Simulation summary

DFT-r2SCAN run on monoclinic CaCoN2Sr [C2/m, #12] finished: electron effective mass at 7° from c* = 0.73 m_0, electron effective mass me* at 7° from a = 1.3 m_0, electron mass parallel to the b-axis = 6.7 m_0
DFT-r2SCAN run on rhombohedral Ru4Sc3Sn [R-3m, #166] finished: optical dielectric constant (real part, 633 nm) = 7.7, ε2 at 633 nm = 12
r2SCAN+rVV10 run on VMoTe4 [Cm] finished: DOS at EF with SOC = 0.34 per eV per atom
PET-OMAD-S (machine-learned potential) run on monoclinic Al7AsInN5P2 [Pm, #6], +1% uniaxial strain along [010] finished: volume = 14.5 Å³/atom
r2SCAN+U run on NaCoHP2O7 [P1] finished: separation of the two highest valence bands in the VBM spin channel = 0.01 eV
DFT-r2SCAN run on tetragonal LaLi2Nb2O7 [I4/mmm, #139] finished: formation enthalpy = -2.97 eV per atom
HSE06@PBE run on cubic CsPbCl3 [Pm-3m] finished: theoretical VBM–CBM gap = 2.66 eV
evGW0 run on monoclinic AsNaS2 [P21/c, #14], on the r2SCAN structure finished: theoretical VBM–CBM gap = 2.68 eV [experiment: band gap 2.23 eV]
DFT-r2SCAN run on hexagonal Cd2Dy [P6/mmm, #191] finished: temperature coefficient of resistance (TCR) at room temperature = 0.34 % per K, volume resistivity at 77 K = 6.7 μΩ·cm, lowest 8 nm nanowire resistivity among the three axes at room temperature = 32 μΩ·cm, current-weighted electron mean free path at room temperature = 4.7 nm, τ_Drude (300 K) = 5.8 fs, κel at room temperature from the Wiedemann–Franz relation = 25 W/mK
DFT-r2SCAN run on tetragonal BaFeSn3 [I4mm, #107] finished: bare plasma frequency ωpl = 1.91 eV, square root of the mean-square Fermi velocity = 3.31 ×10⁵ m/s, interconnect figure of merit ρλ = 52.4 ×10⁻¹⁶ Ω m², minimum plasma frequency = 1.31 eV, Drude plasma energy (maximum over directions) = 2.14 eV, ρ0λ along the best axis = 42.6 ×10⁻¹⁶ Ω m²
DFT-r2SCAN run on tetragonal In2NiRu [P4/mmm, #123], 99Ru Mössbauer resonance finished: ruthenium isomer shift referenced to metallic ruthenium = -0.78 mm/s, Ru quadrupole interaction eQV_zz = 0.02 mm/s, electric field gradient (EFG) Vzz at ruthenium nuclei = 0.23 ×10²¹ V/m², Ru-site field-gradient asymmetry parameter = 0.00
N12 run on monoclinic AsLa6Sb2Te3 [C2/m, #12] finished: N(E) within ~0.4 eV of EF = 0.705 states/eV per atom, alloy formation enthalpy from the P4/mmm parent compounds La2AsTe and La2SbTe = -2.588 meV atom⁻¹
DFT-r2SCAN run on trigonal NiZn6Zr2 [P-3m1, #164] finished: density of states at the Fermi energy = 0.50 per eV per atom
DFT-r2SCAN run on tetragonal Bi2ClLaO4 [P4/mmm, #123] finished: occupation n_5d per La atom = 1.1, mean energy of the filled lanthanum 5d states measured from the valence band edge = -2.46 eV, occupation n_4f per La atom = 0.2, mean energy of the filled lanthanum 4f states measured from the valence band edge = -1.22 eV, occupation n_6s per Bi atom = 1.7, mean energy of the filled bismuth 6s states measured from the valence band edge = -8.13 eV
DFT-r2SCAN run on monoclinic In4Mg2Y3 [C2/m, #12] finished: worst-axis resistivity scaling figure of merit ρ0 × λ = 25.2 ×10⁻¹⁶ Ω m²
PET-OMat-S (machine-learned potential) run on rhombohedral NPdTi2 [R-3m, #166] finished: volume = 12.9 Å³/atom
DFT-r2SCAN run on orthorhombic MgS4ScTi [Imma, #74] finished: shortest Mg–S distance = 2.42 angstrom, shortest Ti–S distance = 2.50 angstrom, shortest Sc–S distance = 2.57 angstrom
r2SCAN+rVV10 run on triclinic C32H28Cl4CuN6O2 [P-1, #2] finished: occupation n_2p per N atom = 3.0, mean energy of the filled nitrogen 2p states measured from the valence band edge = -5.50 eV, occupation n_1s per H atom = 0.7, mean energy of the filled hydrogen 1s states measured from the valence band edge = -6.09 eV, occupation n_3d per Cu atom = 9.3, mean energy of the filled copper 3d states measured from the valence band edge = -2.25 eV
r2SCAN + SOC run on monoclinic CsGeS3Sc [P21/m, #11] finished: spin-orbit-induced spin splitting in the valence band = 0.00 meV, spin-splitting parameter α of the valence band = 0.00 eV Å, spin-splitting energy ΔE (CB) = 0.00 meV, conduction-band spin-splitting coefficient α = 0.00 eV Å
PET-OMat-S (machine-learned potential) run on monoclinic GePt3Si2 [Cm, #8] finished: frequency of the lowest Γ-point optical mode (negative values denote imaginary frequencies) = 61.59 1/cm
r2SCAN+U run on tetragonal InMnO6Ta [P42nm, #102] finished: occupation n_3d per Mn atom = 4.7, mean energy of the filled manganese 3d states measured from the valence band edge = -4.22 eV, occupation n_5s per In atom = 0.5, mean energy of the filled indium 5s states measured from the valence band edge = -5.53 eV, occupation n_5p per In atom = 0.7, mean energy of the filled indium 5p states measured from the valence band edge = -3.91 eV
DFT-HSE06 run on zinc-blende GaAs [F-43m], N on As's site next to N on As's site (remark: at or just beyond a band edge in HSE06) finished: (2-/0) defect level above the top of the valence band = 1.44 eV, (2-/0) defect level below the bottom of the conduction band = -0.09 eV
DFT-HSE06 run on AgSnO(PO4) [C2/c], interstitial Sn (remark: further charges may be stable) finished: (0/2+) defect level above the top of the valence band = 2.24 eV, (0/2+) defect level below the bottom of the conduction band = 0.96 eV
DFT-r2SCAN run on ScBr3 (scandium tribromide), 2D sheet finished: theoretical maximum gap around the Fermi energy = 3.535 eV, theoretical gap between the highest occupied and lowest unoccupied levels = 3.535 eV